According to r2SCAN+SOC, MgZn3Te4 in Amm2 has a calculated Eg of 1.53 eV. As measured, MgZn3Te4 (alloy, F-43m) has a band gap of 2.4 eV (UV-vis-NIR transmittance).
According to r2SCANh, CsKAs2O4 in C2 has a calculated Eg of 3.81 eV.
At the HSE level, Li3Pb2Lu3Te8 in R-3m shows a calculated Eg of 1.77 eV.
According to HSEsol, Cu3AsSe4 in P-43m, #215 has a calculated Eg of 0.00 eV. In the lab, Cu3AsSe4 (I-42m) shows a band gap of 0.88 eV (298 K).
According to SCAN0, K4InI3Br2 in C2/m, #12 has a calculated Eg of 4.33 eV.
At the PBEsol+SOC level, Mo2TiTe6 in R-3 shows a calculated Eg of 0.00 eV.
According to HSE12, the (110) surface plane of Pd-In-Al compound Pd4In3Al in P4/mmm, #123 (slab thickness = 4.4 Å) has a calculated Eg of 0.00 eV.
According to HSE, BaSr3O4 in Pm-3m has a calculated Eg of 3.90 eV.
At the HSE level, Ag3AuSe2 in R32 shows a calculated Eg of 1.55 eV. Experiment gives Ag3AuSe2 (I4132) a band gap of 0.9 eV (powder, diffuse reflectance).
At the HSE level, the (001) surface plane of TaV2N (tantalum vanadium nitride) in C2/m, #12 (slab thickness = 11.2 Å) (remark: doubtful) shows a calculated Eg of 0.00 eV.
According to HSE, rutile NiF2 has a calculated Eg of 5.98 eV. In experiments on it, the band gap is 9.0 eV.
According to DD-RSH-CAM with spin-orbit coupling, defect chalcopyrite ZnGa2Se4 has a calculated Eg of 2.88 eV. When it is measured, the band gap is 2.2 eV (defect chalcopyrite, 298 K, approximate).
According to r²SCAN, PrCm5N6 in C2/m, #12 (remark: 4f levels left out) has a calculated Eg of 0.00 eV.
At the B3PW91 level, YFBr2 in P6_3/mmc, #194 shows a calculated Eg of 5.45 eV.
According to r²SCAN, the Ir-Cu-Al compound IrCuAl4 in P4/mcc, #124 has a calculated Eg of 0.00 eV.
At the PBEsol+D3(BJ) level, SbSe2 in C2/m, #12 shows a calculated Eg of 0.56 eV.
At the HSE06 with spin-orbit coupling level, SbAs in P63mc shows a calculated Eg of 0.00 eV. Experiment gives SbAs (R3m) a band gap of 0 eV (metallic, no gap).
At the r2SCAN+U+rVV10 level, RbAgCrBr6 (rubidium silver chromium bromide) in P312, #149 shows a calculated Eg of 0.00 eV.
According to HSE, Li2SiTe3 in Imm2, #44 has a calculated Eg of 0.87 eV.
At the DD-r2SCANH level, C28H22O2S4 in P2_1/c, #14 (at a pressure of 3 GPa) shows a calculated Eg of 1.78 eV.
According to HSE, CoRhSb2 (cobalt rhodium antimonide) in P-3m1, #164 has a calculated Eg of 0.00 eV.
At the evGW@r2SCAN level, PbLaAgS2Se in Cmcm, #63 shows a calculated Eg of 2.49 eV.
According to HSE, InAl7N8 (indium aluminum nitride) in Cm, #8 has a calculated Eg of 4.53 eV.
According to HSE, Rb3Np(PO4)2 in C2/m has a calculated Eg of 3.26 eV.